Computed values

CaZn₁₅S₁₆ (No. 6)
functional: r2SCANh
volume: 20 Å³ per atom

PuOSe (No. 129)
functional: r²SCAN
volume: 18 Å³ per atom

TiCu₉In₂ (No. 166)
functional: r²SCAN
volume: 14 Å³ per atom

InAs₃O₉ (No. 166)
functional: r2SCAN+rVV10
volume: 11 Å³ per atom

TlFeBr₃ (No. 62)
functional: r2SCAN+U+rVV10
volume: 28 Å³ per atom

Ca3SiO (Imma)
functional: PET-MAD-S 1.6 (machine-learned potential)
volume: 21 Å³ per atom
measured: Ca3SiO (Pnma): volume 20.98 Å³/atom (diffraction)

Hf2Au2CuZnAl2 (P-4m2)
functional: PET-MAD-S 1.6 (machine-learned potential)
volume: 17 Å³ per atom

Li₂Mg₃BeIn₂Te₈ (No. 1)
functional: r2SCAN+rVV10
volume: 31 Å³ per atom

SnBrI₃ (No. 4), at 4 gigapascals
functional: PET-OMAD-S+D3(BJ) (machine-learned potential)
volume: 31 Å³ per atom

EuGe (No. 63)
functional: r²SCAN
volume: 26 Å³ per atom

TaWMn₄ (No. 164)
functional: r²SCAN
volume: 14 Å³ per atom

Rb2CuP (Cmcm)
functional: PET-OMAD-S (machine-learned potential)
volume: 28 Å³ per atom

Ru₂AlGa (No. 123)
functional: r2SCAN-L
volume: 14 Å³ per atom

CoWTe4 (P21/m)
functional: r2SCAN+rVV10
volume: 25 Å³ per atom

In₂AgZn (No. 99)
functional: GGA-PBEsol
volume: 20 Å³ per atom

InGaPAs (R3m), -3% biaxial strain in the (0001) plane
functional: MS-B86bl
volume: 24 Å³ per atom